Computed values

thorium tritelluride (ThTe3) (P21/m); r2SCAN + SOC; valence-band spin splitting 0.00 meV; valence-band spin-splitting constant 0.00 eV Å; conduction-band spin splitting Δc 0.00 meV; conduction-band spin-splitting constant α 0.00 eV Å
Nb2PtAu (P4/mmm); DFT (r2SCAN) (remark: metallic, and in good metals electrons carry most of the heat); Wiedemann–Franz electronic thermal conductivity at 300 K 50 W m⁻¹ K⁻¹; K/G 2.39; longitudinal speed of sound 4.87 km s⁻¹; sound velocity vT (shear mode) 2.52 km s⁻¹; vm 2.82 km s⁻¹; Debye temperature (ΘD) 329 K; κL,min 0.84 W m⁻¹ K⁻¹
CaNi2H2 (I4/mmm); DFT (r2SCAN); ΔEf -0.24 eV per atom
SrCoNiAs2 (I-4m2); DFT (r2SCAN); reflectivity at 450 nm 30 %; reflectivity at 550 nm 40 %; reflectivity at 633 nm 52 %; reflectivity at 650 nm 53 %
TaPtSe4 (P-3m1), P-3m1 ordering, 50% unlike pairs; r2SCAN+D3(BJ); ΔEf -0.58 eV per atom
KSrMn2Br8 (P-3); r2SCAN+U+rVV10; ΔEf -1.43 eV per atom
LaTa3O9 (Pnma), nitrogen dopant on an oxygen site (N(O)), Wyckoff position 8d at (0.03, 0.03, 0.16); r2SCAN with HSE06 band edges; free-to-bound emission linewidth at 300 K (electron capture in charge state 0) 0.68 eV
Ba2ScNpO6 (Fm-3m); r2SCAN shifted to the HSE06 gap; refractive index extrapolated to infinite wavelength 2.02; ion-clamped dielectric constant 4.09; index of refraction n for 589 nm light 2.06; reciprocal dispersive power 31; direct optical absorption onset E_onset at 1 μm⁻¹ 3.42 eV; computed absorption onset relative to the band gap 0.46 eV
mercury(II) selenide (HgSe) (Pnma); HSE06+D3; HSE06 maximum zone-center phonon frequency without the non-analytical term correction 232 cm^-1 [measured: HgSe (F-43m): highest zone-centre phonon 133 cm⁻¹ (90 K, Raman scattering)]
BaBePH (P3m1); DFT (r2SCAN); average ε∞ 7.957; directionally averaged long-wavelength refractive index 2.821
LaIr2B2N (I4/mmm); DFT (r2SCAN); average Bader volume per La atom 18.2 Å^3; average Bader volume per Ir atom 17.8 Å^3; average Bader volume per B atom 5.0 Å^3; average Bader volume per N atom 12.9 Å^3
Zr3Co2Cu3 (P-62m); PBEsol+DMFT; maximum dynamically screened moment of a d shell in the paramagnetic state 0.150 μ_B; highest instantaneous on-site magnetic moment of the d electrons 1.409 μ_B; mass enhancement factor 1.120
Hg3BeS4 (I-42m), (001) surface, ending in half a plane of Hg over 2 S, from the bulk band edges; DFT (r2SCAN); surface electron affinity χ 4.83 eV
amorphous (ZrO2)0.826(La2O3)0.087(HfO2)0.087; DFT (r2SCAN) (remark: a learned potential made the glass); static dielectric constant 23.735
C22H20N6O10Zn (P-1); r2SCAN+rVV10; E above hull 176 meV per atom; E_coh 5.09 eV per atom; D_calc 1.80 g/cc
V2RuIrRh8 (C2/m); DFT (PBEsol); ΔEf -0.27 eV per atom
NdPtAl (Pnma); DFT (r2SCAN); plasma energy 3.22 eV; root-mean-square Fermi velocity 3.69 ×10⁵ m/s; ρ0λ product 20.0 ×10⁻¹⁶ Ω m²; minimum plasma energy ħω_p 2.59 eV; ωp,max 3.62 eV; resistivity scaling figure of merit ρλ for the best axis 17.3 ×10⁻¹⁶ Ω m²
aluminium nitride (AlN), diffusion of interstitial bromine, singly positive; CCSD(T) embedded in RPA+ (remark: In r2SCAN another form that isn't compact lies up to 0.2 eV below the one that the barrier counts from; this method missed its lab check); 3D migration barrier 1.66 eV
MgSb2Te4 (R-3m); strained cells' levels (r2SCAN, without spin-orbit coupling); hole deformation potential 5.4 eV
Sr2LaGaO5 (Fmmm), antisite gallium on the lanthanum sublattice (Ga(La)), at the allowed chemical potentials that minimize its formation energy; r2SCAN with HSE06 band edges; formation energy at the VBM for charge state +2 0.30 eV; formation energy at the VBM for charge state 0 1.60 eV; formation energy at the VBM for charge state -1 4.78 eV; formation energy at the VBM for charge state -2 7.42 eV
Ba3NbP3O (Pnma); r2SCAN+rVV10; one-dimensional rms displacement of Ba atoms at 0 K 0.041 Å; one-dimensional rms displacement of Nb atoms at 0 K 0.037 Å; one-dimensional rms displacement of P atoms at 0 K 0.056 Å; one-dimensional rms displacement of O atoms at 0 K 0.059 Å
Ni2O(SeO4) (I41/amd); r2SCAN+U; magnetic moment 0.00 μB/atom
MgZnCo4S8 (F-43m), -3% biaxial strain in the (111) plane; CHGNet 0.3.0 (machine-learned potential); cell volume per atom 15.9 Å³/atom
NdAsO4 (P21/c), Sb on As's site; the study of a defect in HSE06 (with r2SCAN's lattice and size correction) (remark: 4f levels left out); HSE06 donor charge transition level below the conduction band minimum 5.58 eV; HSE06 acceptor ionisation energy of the defect, measured from the top of the valence band 4.29 eV